barberiite (NH4BF4) was studied in HSE06 hybrid DFT, where its theoretical smallest valence-to-conduction band separation at the same k-point equals 10.15 eV.
Within HSE06 hybrid DFT, HoHO (F-43m) (remark: 4f levels left out) is found to have a theoretical smallest valence-to-conduction band separation at the same k-point of 5.55 eV.
Within r²SCAN+U, K3CoO4 (I-42m) is found to have a theoretical smallest valence-to-conduction band separation at the same k-point of 1.39 eV.
Within HSE06 hybrid DFT, CaB2C2 (I4/mcm) is found to have a theoretical smallest valence-to-conduction band separation at the same k-point of 1.69 eV.
Within HSE06 hybrid DFT, BeGe(BO3)2 (R-3) is found to have a theoretical smallest valence-to-conduction band separation at the same k-point of 6.58 eV.
Li2ScCuAs2 (P3m1) was studied in HSE06 hybrid DFT, where its theoretical smallest valence-to-conduction band separation at the same k-point equals 1.08 eV.
MnPtF6 (R-3) was studied in HSE06 hybrid DFT, where its theoretical smallest valence-to-conduction band separation at the same k-point equals 3.08 eV.
Cs3Sb (P63/mmc) was studied in HSE06+D3, where its theoretical smallest valence-to-conduction band separation at the same k-point equals 0.44 eV, its density equals 4.75 g/cc and its decomposition energy ΔEd (compound minus competing phases) equals 87 meV atom⁻¹. In experiments on Cs3Sb (alloy, Fd-3m), the band gap is 1.6 eV (300 K). In experiments on Cs3Sb (phase not stated), the density is 4.54 g/cm³ (X-ray density).